DFT results

Within PBEsol, GeO₈Si₂Zr in P-1 is found to have a ΔH_f of -2.62 eV/atom.
Ag₂O₄SiZn in Pc was studied in PBE, where its ΔH_f equals -1.40 eV/atom.
Al₂PSb in P3m1 (-1.5% biaxial strain in the (0001) plane) was studied in PBE+D3(BJ), where its theoretical E_g^dir equals 0.411 eV.
CuZnAl in F-43m was studied in r2SCAN, where its mean atomic volume equals 15.5 Å³/atom.
Within HSE06, Al₂S₄Yb in Cccm is found to have a theoretical E_g^dir of 3.27 eV.
A sheet of In4Se3S in Cm (2 layers) was studied in r2SCAN+D3(BJ), where its cleavage energy E_cl equals 0.25 J m-2.
CrNbVO6 in P312 was studied in PBE, where its maximum local magnetic moment equals 2.43 μ_B, its magnetic polarization J equals 0.49 T, its spin polarization ratio at the Fermi energy (absolute value) equals 100 % and its lowest energy among non-FM spin configurations, referenced to FM equals 42 meV per magnetic atom.
Within PBEsol, Cu3Bi2 in P-3m1 is found to have a theoretical density of 10.27 g/cc, a mean nearest-neighbour (NN) spacing of 2.639 angstrom, a cell parameter a of 3.729 angstrom, a c lattice constant of 8.170 angstrom and a first-shell ⟨d⟩ at the Cu site of 2.685 angstrom.
Experimentally, LiNiO2 (R-3m) has a formation enthalpy of -593.2 kJ/mol (powder, 298 K, high-temperature oxide melt drop solution calorimetry). LiNiO₂ in C2 was studied in r2SCAN+U+rVV10, where its ΔH_f equals -1.49 eV/atom.
Within r2SCAN+U, HgVF6 in P-1 is found to have a theoretical density of 5.42 g/cc and an E_compound − E_competing phases of -10 meV atom⁻¹.
Within r2SCAN, Ba₂GaNi in Cmcm is found to have a mean atomic volume of 37.9 Å³/atom.
In the lab, As2CaMg2 (P-3m1) shows a density of 3.4 g/cm³ (Al2CaSi2 type, X-ray density). As₂CaMg₂ in P-3m1 was studied in r2SCAN, where its theoretical density equals 3.40 g/cc and its E_coh equals 3.39 eV/atom.
Within r2SCAN, MgIr2Al in Fm-3m (no spin) is found to have a theoretical density of 12.98 g/cc and a density of states at the Fermi energy of 0.233 per eV per atom.
In the lab, BaO3Sn (Pm-3m) at ambient pressure shows a volume of 13.87 Å³/atom (diffraction). cubic perovskite BaO₃Sn (at 20 GPa) was studied in rigid-ion Morse (force field), where its mean atomic volume equals 12.7 Å³/atom.
GeTe in I4mm (start: r²SCAN) was studied in derived from G₀W₀@r2SCAN, where its theoretical G0W0 bandgap mismatch relative to a target of 0.8 eV equals 0.27 eV.
ZrCO4 in I41/amd was studied in PBEsol, where its θ_D from elastic constants equals 750.1 K.